Calculations on Na2TiO3 (sodium titanium oxide) (C2/c) with HSE06 yield a calculated direct gap E_g^dir of 5.13 eV, a density ρ of 3.59 g/cm^3 and an energy above the lowest-energy combination of other phases of 32 meV per atom. Experiment gives Na2TiO3 (phase not stated) a density of 3.19 g/cm³.

With r2SCAN, we obtain for demicheleite-(I) (BiSI) (Pnma) an effective hole mass m_h* along the direction of largest mass of 1.77 m_e, a splitting between the top two valence bands at the VBM of 0.09 eV, a minimum energy separation to the next conduction band for states near the CBM of 0.00 eV, a smallest energy separation to the next band among states near the valence band maximum of 0.00 eV and a limited DOS mass of electrons calculated with r2SCAN of 1.15 m_e.

Calculations on TiGa2Si (titanium gallium silicide) (I4/mmm) with anisotropic Eliashberg theory in r2SCAN yield a r2SCAN superconducting critical temperature from the anisotropic Eliashberg equations of 5.0 K.

With PET-OMat-S (machine-learned potential), we obtain for Zn2HgSSe2 (I-4m2) a formation energy per atom of -0.54 eV per atom.

Calculations on cubic ZnS with PBEsol yield a static dielectric constant κ of 9.0. In the lab, it shows a static permittivity of 8.9 (300 K, oscillator fit to infrared reflectivity).

Calculations on GeSiN2O (Cm) with PBE0 yield a calculated direct gap E_g,dir of 6.319 eV.

Calculations on Heusler YPd2In with PBEsol yield a stiffness matrix element C44 of 44.18 GPa, a Poisson's ratio (Voigt–Reuss–Hill average) of 0.368, a longitudinal sound velocity v_l (polycrystalline) of 4.228 km/s, a transverse sound velocity v_t of the polycrystalline aggregate of 1.932 km/s and a Debye temperature from elastic constants of 244.1 K.

Calculations on CaBe2As2 (P-3m1) (-1% uniaxial strain along [0001]) with PBEsol yield a lowest Γ-point phonon frequency excluding acoustic modes (imaginary reported as negative) of 86.40 cm⁻¹.